{"formula": "ZnInAsTe", "sg": "R3m, No. 160", "case": "In-on-Zn antisite (In_Zn)", "xc": "r2SCAN+rVV10 with HSE06 band edges", "(0/1+) donor level above the valence band [eV]": 1.01, "(0/1+) donor level below the conduction band [eV]": 0.01}
{"formula": "Ba2Bi3Sb2", "sg": "C2/m, No. 12", "xc": "r2SCAN+rVV10", "volume-normalised absorption cross-section of a small spherical particle in water over 400–700 nm [μm²/μm³]": 15, "volume-normalised absorption cross-section of a small spherical particle in water over 700–1350 nm [μm²/μm³]": 5.0}
{"formula": "LaAgC", "sg": "C2/m, No. 12", "xc": "DFT (r2SCAN)", "real part of the dielectric constant at a wavelength of 633 nm": -1.7, "imaginary part of the dielectric function at 633 nm": 13}
{"formula": "TiTa2Mn", "sg": "P4/mmm, No. 123", "xc": "MS1", "atomic volume [Å³ per atom]": 16}
{"formula": "Ba3ZnTe2O9", "sg": "P-3m1, No. 164", "xc": "DFT (r2SCAN)", "E_f [eV per atom]": -2.1}
{"formula": "NbMo2Pt4Al4", "sg": "Cm, No. 8", "xc": "DFT-LDA", "remark": "doubtful: the average over energy may be far from the value at the Fermi level itself, and can even change the other way", "electronic density of states near the Fermi level (within about 0.4 eV) [states/eV per atom]": 0.607}
{"formula": "amorphous Zr16.67Si16.67O66.67", "case": "P replacing Si (P_Si), arithmetic mean over sites", "xc": "hybrid DFT (HSE06)", "remark": "this method failed its lab check; a learned potential made the glass; the carrier often lies away from the defect", "(0/1+) donor level above the valence band [eV]": 4.72, "(0/1+) donor level below the conduction band [eV]": 0.85, "(1−/0) acceptor level above the valence band [eV]": 3.72, "(1−/0) acceptor level below the conduction band [eV]": 1.85}
{"formula": "PbAt2", "sg": "P63mc", "xc": "DFT-LDA", "atomic volume [Å³ per atom]": 42}
{"formula": "Ba3V2O8", "sg": "R-3m, No. 166", "xc": "hybrid DFT (HSE06)", "calculated minimum vertical gap between the valence and conduction bands [eV]": 5.65, "expt.": "band gap 3.57 eV (powder, UV-vis diffuse reflectance)"}
{"formula": "KOsCl6", "sg": "C2/c, No. 15", "xc": "r2SCAN+rVV10", "electron effective mass along an axis tilted 9 degrees from [101] [m_0]": 4.7, "electron effective mass along an axis tilted 14 degrees from [10−1] [m_0]": 6.0}
{"formula": "CaMg3O4", "sg": "Pmmm", "case": "at 300 K", "xc": "DFT (r2SCAN)", "frequency ω at which the normalized cumulative κ_L reaches 50% [cm^-1]": 112, "frequency ω at which the normalized cumulative κ_L reaches 90% [cm^-1]": 346}
{"formula": "Zr2Nb4Ga3C3", "sg": "C2/c, No. 15", "xc": "DFT (r2SCAN)", "atomic volume [Å³ per atom]": 15}